r2SCAN+U gives PrMoO4 (space group C2/c) (remark: 4f moments left out) a largest atomic magnetic moment of 0.48 μ_B, a magnetisation μ_0M of 0.00 T and an energy advantage of parallel spin alignment over the best alternative arrangement of -3 meV per magnetic atom.
r2SCAN+U gives ZnNi2GeO5 (space group P6_3/mmc) a largest atomic magnetic moment of 1.70 μ_B, a magnetisation μ_0M of 0.00 T and an energy advantage of parallel spin alignment over the best alternative arrangement of -3 meV per magnetic atom.
r2SCAN meta-GGA gives MgNiGe2O6 (space group C2/c) (remark: the magnetic order is undecided) a largest atomic magnetic moment of 1.66 μ_B, a magnetisation μ_0M of 0.22 T and an energy advantage of parallel spin alignment over the best alternative arrangement of -3 meV per magnetic atom.
r2SCAN meta-GGA gives V5PS3 (space group Cm) (remark: the magnetic order is undecided) a largest atomic magnetic moment of 0.89 μ_B, a magnetisation μ_0M of 0.00 T, a Fermi-level spin polarization magnitude of 0.00 % and an energy advantage of parallel spin alignment over the best alternative arrangement of -8 meV per magnetic atom.
r2SCAN+U predicts that Ca2CrOsO6 (space group P2_1/c) has a largest atomic magnetic moment of 2.30 μ_B, a magnetisation μ_0M of 0.00 T and an energy advantage of parallel spin alignment over the best alternative arrangement of -144 meV per magnetic atom.
r2SCAN meta-GGA predicts that Pb16Zr12Ti3RuO48 (space group P1) (remark: the magnetic order is undecided) has a largest atomic magnetic moment of 1.07 μ_B, a magnetisation μ_0M of 0.02 T and an energy advantage of parallel spin alignment over the best alternative arrangement of 0.0 meV per magnetic atom.
r2SCAN meta-GGA predicts that UZnAsN (space group R-3m) has a largest atomic magnetic moment of 1.61 μ_B, a magnetisation μ_0M of 0.33 T and an energy advantage of parallel spin alignment over the best alternative arrangement of 6 meV per magnetic atom.
r2SCAN meta-GGA predicts that CuV2O6 (space group P-1) (remark: the magnetic order is undecided) has a largest atomic magnetic moment of 0.65 μ_B, a magnetisation μ_0M of 0.11 T and an energy advantage of parallel spin alignment over the best alternative arrangement of 0.0 meV per magnetic atom. Measurements on CuV2O6 (P-1) find an ordered moment of 0.7 μB (triclinic, for Cu, 0 K, powder neutron diffraction with NMR extrapolation).
r2SCAN+U gives AlCrW2O8 (space group Cm) a largest atomic magnetic moment of 2.42 μ_B, a magnetisation μ_0M of 0.00 T and an energy advantage of parallel spin alignment over the best alternative arrangement of -20 meV per magnetic atom.
r2SCAN+rVV10 gives Fe3Zn3As4 (space group C2/m) a largest atomic magnetic moment of 2.72 μ_B, a magnetisation μ_0M of 0.00 T, a Fermi-level spin polarization magnitude of 0.00 % and an energy advantage of parallel spin alignment over the best alternative arrangement of -14 meV per magnetic atom.
r2SCAN meta-GGA gives orthorhombic HoFeO3 (remark: 4f moments left out) a largest atomic magnetic moment of 3.80 μ_B, a magnetisation μ_0M of 0.00 T and an energy advantage of parallel spin alignment over the best alternative arrangement of -279 meV per magnetic atom. In the lab, HoFeO3 (Pnma) shows an ordered moment of 7.25 μB (for Ho, 1.25 K) and a saturation magnetisation of 0.0091 T (orthorhombically distorted perovskite).
r2SCAN+rVV10 gives CaNbSe3 (space group R-3) a largest atomic magnetic moment of 0.76 μ_B, a magnetisation μ_0M of 0.09 T, a Fermi-level spin polarization magnitude of 100 % and an energy advantage of parallel spin alignment over the best alternative arrangement of 13 meV per magnetic atom.
r2SCAN meta-GGA gives Sr4RuNbO8 (space group Cmmm) a largest atomic magnetic moment of 0.60 μ_B, a magnetisation μ_0M of 0.00 T and an energy advantage of parallel spin alignment over the best alternative arrangement of -2 meV per magnetic atom.
r2SCAN meta-GGA predicts that NdRu2O5 (space group P2/c) (remark: 4f moments left out) has a largest atomic magnetic moment of 1.37 μ_B, a magnetisation μ_0M of 0.00 T, a Fermi-level spin polarization magnitude of 0.00 % and an energy advantage of parallel spin alignment over the best alternative arrangement of -217 meV per magnetic atom.
r2SCAN meta-GGA predicts that Fe2Co3Ga (space group P-3m1) has a largest atomic magnetic moment of 3.00 μ_B, a magnetisation μ_0M of 1.71 T, a Fermi-level spin polarization magnitude of 65 % and an energy advantage of parallel spin alignment over the best alternative arrangement of 115 meV per magnetic atom.
r2SCAN meta-GGA gives MnPtSi (space group P-62m) a largest atomic magnetic moment of 3.77 μ_B, a magnetisation μ_0M of 0.00 T, a Fermi-level spin polarization magnitude of 0.00 % and an energy advantage of parallel spin alignment over the best alternative arrangement of -13.2 meV per magnetic atom. When MnPtSi (Pnma) is measured, the saturation moment per atom is 0.9667 μB (powder, in a saturating field, 1.8 K, SQUID magnetometry).
r2SCAN meta-GGA gives Mn8Si (space group R-3) a largest atomic magnetic moment of 3.76 μ_B, a magnetisation μ_0M of 0.00 T and a Fermi-level spin polarization magnitude of 0.00 %.
r2SCAN+rVV10 gives CoSiTe4 (space group P1) (remark: the magnetic order is undecided) a largest atomic magnetic moment of 0.61 μ_B, a magnetisation μ_0M of 0.01 T, a Fermi-level spin polarization magnitude of 11 % and an energy advantage of parallel spin alignment over the best alternative arrangement of 0.0 meV per magnetic atom.
r2SCAN meta-GGA predicts that MnAs4 (space group C2/m) has a largest atomic magnetic moment of 3.71 μ_B, a magnetisation μ_0M of 0.00 T, a Fermi-level spin polarization magnitude of 0.00 % and an energy advantage of parallel spin alignment over the best alternative arrangement of -8 meV per magnetic atom.
r2SCAN+U gives ZnFeO2 (space group Pmc2_1) a largest atomic magnetic moment of 3.30 μ_B, a magnetisation μ_0M of 0.00 T and an energy advantage of parallel spin alignment over the best alternative arrangement of -65 meV per magnetic atom.
r2SCAN meta-GGA gives NiAs-type MnTe a largest atomic magnetic moment of 4.38 μ_B, a magnetisation μ_0M of 0.00 T and an energy advantage of parallel spin alignment over the best alternative arrangement of -151.1 meV per magnetic atom. Experimentally, MnTe (P63/mmc) has an ordered moment of 5 μB (NiAs type, for Mn).
HSE06 hybrid DFT gives Mn2GaAl(AsO4)4 (space group C2) (remark: the magnetic order is undecided) a largest atomic magnetic moment of 3.20 μ_B, a magnetisation μ_0M of 0.25 T and an energy advantage of parallel spin alignment over the best alternative arrangement of 0.0 meV per magnetic atom.
rev-vdW-DF2 predicts that Ta7Nb11Te24 (space group P2/m) (remark: the magnetic order is undecided) has a largest atomic magnetic moment of 0.10 μ_B, a magnetisation μ_0M of 0.01 T and a Fermi-level spin polarization magnitude of 3 %.
r2SCAN meta-GGA gives FeCo2Si6 (space group P-3m1) a largest atomic magnetic moment of 0.66 μ_B, a magnetisation μ_0M of 0.00 T, a Fermi-level spin polarization magnitude of 0.00 % and an energy advantage of parallel spin alignment over the best alternative arrangement of -5 meV per magnetic atom.
DFT (PBEsol) gives Mn5B6 (space group Cmmm) a largest atomic magnetic moment of 1.57 μ_B, a magnetisation μ_0M of 0.71 T, a Fermi-level spin polarization magnitude of 23 % and an energy advantage of parallel spin alignment over the best alternative arrangement of -8 meV per magnetic atom.
r2SCAN meta-GGA gives Cr5Ga (space group P-3m1) a largest atomic magnetic moment of 2.61 μ_B, a magnetisation μ_0M of 0.44 T and a Fermi-level spin polarization magnitude of 100 %.
r2SCAN+rVV10 predicts that Y2Sc2ZrP3 (space group I4mm) (remark: the magnetic order is undecided) has a largest atomic magnetic moment of 0.22 μ_B, a magnetisation μ_0M of 0.00 T, a Fermi-level spin polarization magnitude of 15 % and an energy advantage of parallel spin alignment over the best alternative arrangement of 0.0 meV per magnetic atom.
r2SCAN+rVV10 predicts that VCoP (space group Pnma) has a largest atomic magnetic moment of 1.19 μ_B, a magnetisation μ_0M of 0.00 T, a Fermi-level spin polarization magnitude of 0.00 % and an energy advantage of parallel spin alignment over the best alternative arrangement of -29 meV per magnetic atom.
r2SCAN meta-GGA gives CrNi2Ir (space group P4_2/mmc) a largest atomic magnetic moment of 2.50 μ_B, a magnetisation μ_0M of 0.34 T, a Fermi-level spin polarization magnitude of 64 % and an energy advantage of parallel spin alignment over the best alternative arrangement of 62 meV per magnetic atom.
HSE06 hybrid DFT predicts that CePaC2 (space group R-3m) (remark: the magnetic order is undecided) has a largest atomic magnetic moment of 0.93 μ_B, a magnetisation μ_0M of 0.17 T and an energy advantage of parallel spin alignment over the best alternative arrangement of 1 meV per magnetic atom.
r2SCAN+U predicts that Mn2PdO6 (space group Pnma) has a largest atomic magnetic moment of 2.56 μ_B, a magnetisation μ_0M of 0.00 T and an energy advantage of parallel spin alignment over the best alternative arrangement of -25 meV per magnetic atom.
r2SCAN+rVV10 gives MnHf3Se7 (space group R-3) a largest atomic magnetic moment of 4.24 μ_B, a magnetisation μ_0M of 0.00 T and an energy advantage of parallel spin alignment over the best alternative arrangement of -5 meV per magnetic atom.